Calculated properties

Task: estimate the r2SCAN with HSE06's shift result for amorphous (SiO$_{2}$)$_{0.53}$(GeO$_{2}$)$_{0.32}$(CaO)$_{0.15}$ (remark: a learned potential made the glass).
Answer: computed Tauc gap 5.547 eV and refractive index (633 nm) 1.570

Q: What does HSE06 hybrid DFT give for Tl2ZrW3O12 (space group R-3m)?
A: The computed smallest direct band-gap energy E$_{g}$,dir is 4.00 eV, the computed E$_{g}$^SOC is 3.81 eV and the computed direct band gap with SOC is 3.98 eV.

Q: What does r2SCAN+D3(BJ) give for TaSe$_{2}$ (space group R$\bar{3}$m, rhombohedral) ((0001) plane strained biaxially by -1.6%)?
A: The volume per atom is 21.9 A^3/atom.
As measured, unstrained TaSe2 (P63/mmc) has a volume of 21.67 Å³/atom (diffraction).

Q: What does r2SCAN meta-GGA give for LuB$_{2}$C$_{2}$ (space group P4/mbm, tetragonal)?
A: The electron–phonon coupling constant λ is 0.57, the partial λ of the lowest three phonon branches relative to λ$_{tot}$ is 11 %, the superconducting transition temperature is 4.3 K, the superconducting critical temperature T$_{c}$ (anisotropic calculation) is 4.3 K, the McMillan T$_{c}$ is 5.1 K and the critical temperature T$_{c}$ estimated with the Allen–Dynes equation is 5.3 K.
When LuB2C2 (phase not stated) is measured, the superconducting temperature is 2.4 K.

Task: estimate the r2SCAN meta-GGA result for ordered Mg$_{0.5}$Cd$_{0.5}$S (space group P$\bar{4}$m2, tetragonal).
Answer: volume per atom 24.0 A^3/atom

Q: What does r2SCAN meta-GGA give for AgOF (space group P-1)?
A: The C$_{45}$ is 0.5 GPa, the C$_{46}$ is -2.2 GPa and the C$_{56}$ is -0.1 GPa.

Q: What does r2SCAN shifted to the HSE06 gap give for Cu$_{7}$P$_{12}$S$_{9}$Cl$_{7}$ (space group P6$_{3}$mc, hexagonal)?
A: The refractive index extrapolated to infinite wavelength is 2.43, the optical permittivity ε$_{opt}$ is 5.91, the refractive index at a wavelength of 589 nm is 2.60, the long-wavelength birefringence is 0.190, the optical anisotropy Δn (589 nm) is 0.263 and the Abbe number (ν$_{d}$) is 10.

Q: What does r2SCAN meta-GGA give for Bi$_{2}$Ti$_{2}$CaO (space group P4/mmm, tetragonal)?
A: The calcium 3d density of states at the Fermi energy per eV per calcium atom is 0.091, the titanium 3d density of states at the Fermi energy per eV per titanium atom is 0.39, the bismuth 6s density of states at the Fermi energy per eV per bismuth atom is 0.008, the bismuth 6p density of states at the Fermi energy per eV per bismuth atom is 0.24 and the oxygen 2p density of states at the Fermi energy per eV per oxygen atom is 0.026.